Simulation summary

At the r²SCAN+rVV10 level, CuFr2AsS4 (space group P-1, no. 2) shows a nearest-neighbour As–S distance of 2.16 Å, a nearest-neighbour Cu–S distance of 2.23 Å and a nearest-neighbour Fr–S distance of 3.48 Å. According to r²SCAN+U, MnFeF5·2H2O (space group Imma) has a Mn a-axis RMS displacement at 298 K of 0.090 Å, an RMS atomic displacement (Mn, b axis, 298 K) of 0.100 Å, a Mn c-axis RMS displacement at 298 K of 0.110 Å, a Fe a-axis RMS displacement at 298 K of 0.076 Å, an RMS atomic displacement (Fe, b axis, 298 K) of 0.081 Å and a Fe c-axis RMS displacement at 298 K of 0.097 Å. At the HSE06 level, PbCuTb (space group P63mc, no. 186) shows an undoped a-axis Seebeck coefficient at 300 K of -10 uV/K, an undoped a-axis Seebeck coefficient at 600 K of -19 uV/K, an undoped a-axis Seebeck coefficient at 900 K of -25 uV/K, an intrinsic S_cc(300 K) of -13 uV/K, an intrinsic S_cc(600 K) of -24 uV/K and an intrinsic S_cc(900 K) of -33 uV/K. According to r2SCAN, Sr4Zr4O11 (space group P1) has an electron Fröhlich coupling constant of 2.44, an electron polaron stabilization energy of 163 meV, an electron polaron mass of 1.9 mₑ, a hole Fröhlich parameter α_h of 2.72 and a polaron binding energy for holes of 185 meV. According to r²SCAN with HSE06 band edges, a molybdenum atom occupying a silicon lattice site (Mo(Si)) in zircon-type hafnium silicate has an E(−/3−) - E_VBM of 6.36 eV, an E_CBM - E(−/3−) of 0.88 eV, an E(3−/4−) - E_VBM of 6.63 eV and an E_CBM - E(3−/4−) of 0.61 eV. At the r2SCAN level, Co3ScC (space group Pm-3m, no. 221) shows a magnetic moment of 0.64 μ_B/atom. At the r²SCAN+U level, Cr3NbP6O24 (space group R3, no. 146) shows a J_s of 0.13 T. According to r²SCAN+rVV10, SnFrAs (space group P63mc, no. 186) has a V/N of 36.4 Å3/atom. According to r²SCAN+rVV10, cubic MgAl2O4(110)/cubic SrF2(110) has an ideal work of separation (W_sep) of 1.05 J/m^2, a shortest film–substrate distance of 1.80 Å and an interface dipole of 1.34 eV. According to r2SCAN, RhNi3Si4 (space group Pm, no. 6) has a ρλ along the worst axis of 32.6 ×10⁻¹⁶ Ω m². At the HSE06 level, Cs2Ce2TeS3 (space group P3m1) shows a calculated E_g (direct) of 2.59 eV. At the r2SCAN level, ZnPdMg (space group Imma, no. 74) (remark: metallic, and in good metals electrons carry most of the heat) shows a ratio of bulk to shear moduli (K/G) of 2.23, a speed of sound (longitudinal) of 5.03 km/s, a v_t of 2.66 km/s, an average elastic wave velocity v_m of 2.98 km/s, a T_D of 351 K and a κ_min of 0.90 W m-1 K-1. At the r2SCAN level, NbIn2O3 (space group P-1, no. 2) shows a magnetic moment of 0.00 μ_B/atom. According to HSE06, CsTaO3 (space group Pm-3m) has a calculated smallest valence-to-conduction band gap at the same k-point of 3.117 eV. According to HSE06, Ta3ZrW2 (space group P4/mmm) (+1% uniaxial strain along [001]) (remark: without LO-TO splitting) has a highest-frequency Γ mode without LO–TO splitting of 192 cm-1. At the r2SCAN level, Zn4SrS5 (space group C2/m, no. 12) shows a V/N of 18.8 Å3/atom. According to r2SCAN, Cr3Ti2Si (space group P63/mmc, no. 194) has an interband imaginary permittivity ε″ at 3 eV of 21 and an interband imaginary permittivity ε″ at 5 eV of 9.2. According to PBEsol, Sn4AlAg3Sr2 (space group P-4m2, no. 115) has a near-Fermi-level density of states (DOS, window half-width ≈ 0.4 eV) of 0.277 states/eV per atom. According to LDA, the (101) surface of PdRh4Ti5 (space group P4/mmm, no. 123) (d_slab = 11.5 Å) has a workfunction of 3.72 eV. At the r2SCAN level, TaAg3 (space group P-6m2) shows a V/N of 17.4 Å3/atom. According to r²SCAN+rVV10 and r²SCAN, Cu2InGaTe2Se2 (space group C2) has a C46 of -0.5 GPa. According to PBEsol, GaInCu2Se4 (space group I-4, no. 82) has an incompressibility of 66 GPa. According to r2SCAN, TaLuN2O (space group Ima2, no. 46) has an effective mass of electrons of 0.48 mₑ. According to r²SCAN+rVV10, C6H8N2 (space group P21/c) has an effective mass of electrons of 2.10 mₑ. According to r2SCAN, Si3BAs5 (space group C2/m, no. 12) (temperature: 300) has a c-axis phonon thermal conductivity κ_ph at T = 300 K (Boltzmann transport equation, r²SCAN meta-GGA) of 11.56 W m-1 K-1. At the BEEF-vdW level, CoIrW2 (space group P4/mmm, no. 123) shows a near-Fermi-level density of states (DOS, window half-width ≈ 0.4 eV) of 0.599 states/eV per atom. According to GW (G0W0@PBE), Pb2Cs2AsP (space group R3m, no. 160) has a calculated smallest valence-to-conduction band gap at the same k-point of 0.867 eV. At the r2SCAN level, a random solid solution of LaCuxPt1−xGe2 (x = 0.5) (space group Cmcm, no. 63) shows a mean nearest-neighbor Cu–Ge bond distance of 2.47 Å and a mean nearest-neighbor Pt–Ge bond distance of 2.51 Å. According to HSE06, Ni2MnPtO8 (space group P2/m) has a maximum absolute local magnetic moment on Mn (atomic-sphere integration) of 2.72 μ_B, a maximum absolute local magnetic moment on Ni (atomic-sphere integration) of 0.84 μ_B, a maximum absolute local magnetic moment on Pt (atomic-sphere integration) of 0.28 μ_B and a maximum absolute local magnetic moment on O (atomic-sphere integration) of 0.26 μ_B. According to revTPSS, calcite calcium carbonate has an isotropic modulus of rigidity of 31.9 GPa, a polycrystalline Young's modulus E of 83.8 GPa, a ν (polycrystalline) of 0.315, a c11 of 148 GPa, a c12 of 58.7 GPa and a c13 of 54.3 GPa. As measured, it has a shear modulus of 32 GPa (295 K, Voigt-Reuss-Hill average of measured elastic constants), a Young's modulus of 88.3 GPa (polycrystal, pressed powder compact, 8 um particles, extrapolated to zero porosity, beam bending), a Poisson's ratio of 0.32 (calcite, isotropic polycrystalline average), a C11 of 144 GPa (single crystal, at 273 or 293 K), a C12 of 53.56 GPa (calcite, single crystal, 348 K) and a C13 of 50.76 GPa (calcite, single crystal, 298 K). At the HSE06 level, a silver atom occupying a mercury lattice site (Ag(Hg)) in Hg2P2O7·2H2O (space group P-1, no. 2) (Wyckoff site 2i, x = 0.19, y = 0.23, z = 0.02) shows an E(+/0) - E_VBM of 0.19 eV, an E_CBM - E(+/0) of 3.58 eV, an E(0/−) - E_VBM of 1.69 eV and an E_CBM - E(0/−) of 2.09 eV. According to G0W0@r²SCAN (with r²SCAN's spin-orbit coupling added), CsTeSe3 (space group P21/c) has a calculated minimum direct band gap (G0W0+SOC) of 1.68 eV and a calculated offset of the smallest direct gap above the band gap in G0W0 with SOC of 0.18 eV.